{"formula": "wurtzite ZnTe", "sg": "P6₃mc", "case": "under biaxial strain of -2.4% in the (0001) plane", "xc": "DFT-PBEsol", "volume per atom [Å³/atom]": 27.0, "experimental value": "unstrained ZnTe (P63mc): volume = 27.59 Å³/atom (diffraction)"}
{"formula": "rutile-type SiO₂", "xc": "DFT-PBEsol", "volume per atom [Å³/atom]": 7.9, "experimental value": "volume = 7.75 Å³/atom (diffraction)"}